Compound  Space group  Theory  Result  observed
β-FeB  Pnma  PBE+D3  spin magnetic moment of Fe 1.17 μ_B  ordered moment = 1.1 μB (for Fe, 4 K, magnetisation)
L10 FePt  P4/mmm  LAK  spin magnetic moment of Fe 3.42 μ_B; spin magnetic moment of Pt 0.51 μ_B  ordered moment = 2.8 μB (for Fe, by neutron diffraction, on a bulk sample)
D03 Fe3Ga  Fm-3m, no. 225  r²SCAN+rVV10  spin magnetic moment of Fe 2.68 μ_B  ordered moment = 2.5 μB (for Fe)